{"compound": "PbVO3Cl", "space_group": "Pnma", "system": "on the r2SCAN+rVV10 structure", "method": "HISS", "computed direct gap Eg^dir [eV]": 3.78, "experiment": "band gap = 2.25 eV (powder, diffuse reflectance)"}
{"compound": "Zr2Co2Ga", "space_group": "Immm", "method": "r²SCAN", "avg. Bader charge (Zr) [e]": 1.41, "avg. Bader charge (Co) [e]": -1.13, "avg. Bader charge (Ga) [e]": -0.56}
{"compound": "Pt5 Rh6 Ta1", "space_group": "Cmmm", "method": "HSE06", "computed bandgap [eV]": 0.0}
{"compound": "Fe2O2(TeO3)", "space_group": "P21/c", "method": "r2SCAN+U", "stiffness coefficient c11 [GPa]": 197, "stiffness coefficient c12 [GPa]": 59.9, "stiffness coefficient c13 [GPa]": 68.6, "stiffness coefficient c22 [GPa]": 166, "stiffness coefficient c23 [GPa]": 51.3, "stiffness coefficient c33 [GPa]": 208}